r2SCAN+rVV10 run on C14H26CdN2O12 (P-1) finished: VB1–VB2 splitting = 0.00 eV
DFT-r2SCAN run on Co2NbY2 (Immm) (remark: metallic, and in good metals electrons carry most of the heat) finished: B/G = 2.83, longitudinal sound velocity = 4.53 km/s, S-wave velocity V_S = 2.22 km/s, average sound speed v_avg = 2.49 km/s, Debye temperature θ_D = 276 K, minimum lattice thermal conductivity = 0.69 W/(m K)
DFT-r2SCAN run on Ti2Cu3 on AlAs(110) finished: γ_int = 0.51 J/m2
DFT-r2SCAN run on O2SnZn (C2/m), calculated at 300 K finished: heat-carrier mean free path (median) = 8.3 nm, thermal-conductivity-weighted median phonon group velocity = 1.8 km/s, median heat-carrier lifetime = 4.4 ps
MS2 run on berthierite (FeS4Sb2) finished: cell volume per atom = 20.0 Å3/atom [experiment: volume 21.65 Å³/atom (diffraction)]
DFT-r2SCAN run on FeGaIrMn (F-43m) finished: cell volume per atom = 13.3 Å3/atom
DFT-r2SCAN run on Ca2Cs3F9Na (P-3m1) finished: average Bader volume of Cs = 33.0 Å^3, average Bader volume of Na = 8.0 Å^3, average Bader volume of Ca = 11.3 Å^3, average Bader volume of F = 16.4 Å^3
DFT-HSE06 run on theta-Al2O3, (Vac_Al–N_O) defect complex (remark: N_O–v_Al(-4) may not be converged; N_O–v_Al can rearrange into a lower defect; shallow levels aren't counted) finished: most negative thermodynamically stable charge state = -4 e
MACE-MPA-0+D3(BJ) (machine-learned potential) run on I6Li2Se (R-3), two-dimensional crystal, 2-layer finished: cleaving energy = 0.22 J/m2
r2SCAN+rVV10 run on C12H20O5 (C2) finished: calculated band gap = 4.80 eV
r2SCAN+rVV10 run on In2AlSe4 (I-42m) finished: ε′(633 nm) = 6.3, imaginary relative permittivity (2nk) at 633 nm = 1.3
DFT-r2SCAN run on AlCu2GaS4 (I-42m) finished: mean force-constant self-term for Cu = 69 N/m, mean force-constant self-term for Ga = 172 N/m, mean force-constant self-term for Al = 193 N/m, mean force-constant self-term for S = 171 N/m
DFT-HSE06 run on AgCuTe3Ti (C2/m) finished: magnetization M = 0.00 μ_B/atom
r2SCAN+rVV10 shifted to the HSE06 gap run on As2NiRb4 (R-3m) finished: calculated onset energy in excess of the band gap E_g = 0.09 eV, energy at which direct absorption first reaches 10 per micrometre = 2.04 eV, maximum theoretical PV efficiency for a 0.5-micrometer-thick absorber (direct absorption only) = 25.0 %
DFT-r2SCAN run on As2O8SrZr (C2/m) (remark: doubtful) finished: average electron effective mass = 0.99 m0
PET-MAD-S 1.6 (machine-learned potential) run on C2Ge3Pb (P3m1), pressure: 5 GPa finished: cell volume per atom = 17.0 Å3/atom
DFT-r2SCAN run on CuGe3Nd3 (C2/m) finished: E_f = -0.83 eV/atom
DFT-r2SCAN run on CuMgP (Pnma) finished: total (electronic + ionic) dielectric constant = 21.8
DFT-r2SCAN run on Hf2PtTi (P4/mmm) finished: (ρλ)_max (worst transport axis) = 18.9 ×10⁻¹⁶ Ω m²
r2SCAN with spin–orbit coupling run on InO6Y3 (R-3), mobile holes (h⁺) finished: thermopower S with 1e+18 carriers/cm³ at 600 K = 797 uV/K, thermopower S with 1e+19 carriers/cm³ at 600 K = 599 uV/K, thermopower S with 1e+20 carriers/cm³ at 600 K = 400 uV/K, thermopower S with 1e+21 carriers/cm³ at 600 K = 201 uV/K
DFT-HSE06 run on TaP (I41md) finished: lowest zone-center optical phonon frequency (negative if imaginary) = 145.8 1/cm
DFT-HSE06 run on Ge33.33O66.67 glass (at.%), Zn_Ge (remark: this method failed its lab check; a learned potential made the glass) finished: site-to-site standard deviation of the ε(-1/-2) transition level relative to the valence band maximum = 0.43 eV, site-to-site standard deviation of the ε(0/-2) transition level relative to the valence band maximum = 0.20 eV
DFT-r2SCAN run on InLuO3 (Ia-3), statistically disordered mixed crystal finished: cell volume per atom = 13.5 Å3/atom
DFT-r2SCAN run on LaRh3Pt2 (P6/mmm) finished: C11 = 275 GPa, C12 = 144 GPa, C13 = 124 GPa, C33 = 376 GPa, C44 = 85.7 GPa